Simulation summary

We ran r2SCAN+DMFT at 600 K with a fixed double counting on Y6FeNi [P21/m] (double counting: fixed, bands: r2scan, kelvin: 600) and found that its magnetic-ion character at the poorer band edge in DMFT, set to 0 if gapless or if a wide band determines the gap is 0.00 % and its electronic heat capacity coefficient by DMFT is 20.8 mJ/(mol K²).

We ran r2SCAN+DMFT at 600 K with a fixed double counting on Y13Co2 [P-1] and found that its magnetic-ion character at the poorer band edge in DMFT, set to 0 if gapless or if a wide band determines the gap is 0.00 % and its electronic heat capacity coefficient by DMFT is 56.2 mJ/(mol K²).

We ran r2SCAN+DMFT at 600 K with a fixed double counting on Y$_3$Ni$_3$Ga$_8$ [Immm] (double counting: fixed, bands: r2scan, kelvin: 600) and found that its magnetic-ion character at the poorer band edge in DMFT, set to 0 if gapless or if a wide band determines the gap is 0.00 % and its electronic heat capacity coefficient by DMFT is 14.6 mJ/(mol K²).

We ran r2SCAN+DMFT at 600 K with a fixed double counting on Hf2TiN [Immm] and found that its magnetic-ion character at the poorer band edge in DMFT, set to 0 if gapless or if a wide band determines the gap is 0.00 % and its electronic heat capacity coefficient by DMFT is 4.24 mJ/(mol K²).

When RbFe$_4$Sb$_{12}$ [Im-3] (double counting: fixed, bands: pbesol, kelvin: 600) is calculated with PBEsol+DMFT at 600 K with a fixed double counting, the magnetic-ion character at the poorer band edge in DMFT, set to 0 if gapless or if a wide band determines the gap is 0.00 % and the electronic heat capacity coefficient by DMFT is 138 mJ/(mol K²).

We ran r2SCAN+DMFT at 600 K with a fixed double counting on Ti3Mo2Si3 [Amm2] and found that its magnetic-ion character at the poorer band edge in DMFT, set to 0 if gapless or if a wide band determines the gap is 0.00 % and its electronic heat capacity coefficient by DMFT is 18.4 mJ/(mol K²).

When V$_2$CP MAX phase is calculated with r2SCAN+DMFT at 600 K with a fixed double counting, the magnetic-ion character at the poorer band edge in DMFT, set to 0 if gapless or if a wide band determines the gap is 0.00 % and the electronic heat capacity coefficient by DMFT is 4.60 mJ/(mol K²).

We ran PBEsol+DMFT at 600 K with a fixed double counting on MnP-type NiSi and found that its magnetic-ion character at the poorer band edge in DMFT, set to 0 if gapless or if a wide band determines the gap is 0.00 % and its electronic heat capacity coefficient by DMFT is 1.2 mJ/(mol K²). In the lab, it shows a Sommerfeld coefficient of 1.73 mJ/(mol K²).

When ThCr2Si2-type SrCo$_2$P$_2$ [I4/mmm] (double counting: fixed, bands: pbesol, kelvin: 600) is calculated with PBEsol+DMFT at 600 K with a fixed double counting, the magnetic-ion character at the poorer band edge in DMFT, set to 0 if gapless or if a wide band determines the gap is 0.00 % and the electronic heat capacity coefficient by DMFT is 21.5 mJ/(mol K²). As measured, SrCo2P2 (I4/mmm) has a Sommerfeld coefficient of 39.6 mJ/(mol K²).

We ran r2SCAN+DMFT at 600 K with a fixed double counting on VNiSi [Pnma] and found that its magnetic-ion character at the poorer band edge in DMFT, set to 0 if gapless or if a wide band determines the gap is 0.00 % and its electronic heat capacity coefficient by DMFT is 7.29 mJ/(mol K²).

When V$_6$SbP [F4$_1$32] (double counting: fixed, bands: pbesol, kelvin: 600) is calculated with PBEsol+DMFT at 600 K with a fixed double counting, the magnetic-ion character at the poorer band edge in DMFT, set to 0 if gapless or if a wide band determines the gap is 0.00 % and the electronic heat capacity coefficient by DMFT is 8 mJ/(mol K²).

When ScCoGa4 [Cmcm] is calculated with PBEsol+DMFT at 600 K with a fixed double counting, the magnetic-ion character at the poorer band edge in DMFT, set to 0 if gapless or if a wide band determines the gap is 0.00 % and the electronic heat capacity coefficient by DMFT is 6.18 mJ/(mol K²).

We ran r2SCAN+DMFT at 600 K with a fixed double counting on ScTi$_2$N$_3$ [Immm] and found that its magnetic-ion character at the poorer band edge in DMFT, set to 0 if gapless or if a wide band determines the gap is 0.00 % and its electronic heat capacity coefficient by DMFT is 5.70 mJ/(mol K²).

When CaNi2SnAs [I4mm] is calculated with r2SCAN+DMFT at 600 K with a fixed double counting, the magnetic-ion character at the poorer band edge in DMFT, set to 0 if gapless or if a wide band determines the gap is 0.00 % and the electronic heat capacity coefficient by DMFT is 8.55 mJ/(mol K²).

We ran PBEsol+DMFT at 600 K with a fixed double counting on Hf$_2$Ni$_3$Ga$_5$ [Cmc2$_1$] and found that its magnetic-ion character at the poorer band edge in DMFT, set to 0 if gapless or if a wide band determines the gap is 0.00 % and its electronic heat capacity coefficient by DMFT is 9 mJ/(mol K²).

When NbV$_5$Hg$_2$ [P-4m2] (double counting: fixed, bands: r2scan, kelvin: 600) is calculated with r2SCAN+DMFT at 600 K with a fixed double counting, the magnetic-ion character at the poorer band edge in DMFT, set to 0 if gapless or if a wide band determines the gap is 0.00 % and the electronic heat capacity coefficient by DMFT is 74.4 mJ/(mol K²).

We ran PBEsol+DMFT at 600 K with a fixed double counting on ZrTiCu [I4mm] and found that its magnetic-ion character at the poorer band edge in DMFT, set to 0 if gapless or if a wide band determines the gap is 0.00 % and its electronic heat capacity coefficient by DMFT is 4.17 mJ/(mol K²).

When LuNiC$_2$ [Amm2] is calculated with r2SCAN+DMFT at 600 K with a fixed double counting, the magnetic-ion character at the poorer band edge in DMFT, set to 0 if gapless or if a wide band determines the gap is 0.00 % and the electronic heat capacity coefficient by DMFT is 2.28 mJ/(mol K²).

When ZrTiMn2 [Fm-3m] (double counting: fixed, bands: pbesol, kelvin: 600) is calculated with PBEsol+DMFT at 600 K with a fixed double counting, the magnetic-ion character at the poorer band edge in DMFT, set to 0 if gapless or if a wide band determines the gap is 0.00 % and the electronic heat capacity coefficient by DMFT is 33.2 mJ/(mol K²).

We ran r2SCAN+DMFT at 600 K with a fixed double counting on Ti4AlBi2 [#140] and found that its magnetic-ion character at the poorer band edge in DMFT, set to 0 if gapless or if a wide band determines the gap is 0.00 % and its electronic heat capacity coefficient by DMFT is 36.12 mJ/(mol K²).

We ran PBEsol+DMFT at 600 K with a fixed double counting on V$_6$InGa [P4/mmm] (double counting: fixed, bands: pbesol, kelvin: 600) and found that its magnetic-ion character at the poorer band edge in DMFT, set to 0 if gapless or if a wide band determines the gap is 0.00 % and its electronic heat capacity coefficient by DMFT is 23.2 mJ/(mol K²).

We ran PBEsol+DMFT at 600 K with a fixed double counting on Ta$_4$Mn$_7$Si [P-3m1] (double counting: fixed, bands: pbesol, kelvin: 600) and found that its magnetic-ion character at the poorer band edge in DMFT, set to 0 if gapless or if a wide band determines the gap is 0.00 % and its electronic heat capacity coefficient by DMFT is 64 mJ/(mol K²).

We ran PBEsol+DMFT at 600 K with a fixed double counting on Ti$_3$Sb [I4/mcm] and found that its magnetic-ion character at the poorer band edge in DMFT, set to 0 if gapless or if a wide band determines the gap is 0.00 % and its electronic heat capacity coefficient by DMFT is 15.00 mJ/(mol K²).

We ran PBEsol+DMFT at 600 K with a fixed double counting on V$_9$Cr$_3$Ni$_4$ [P4$_2$/mmc] and found that its magnetic-ion character at the poorer band edge in DMFT, set to 0 if gapless or if a wide band determines the gap is 0.00 % and its electronic heat capacity coefficient by DMFT is 117 mJ/(mol K²).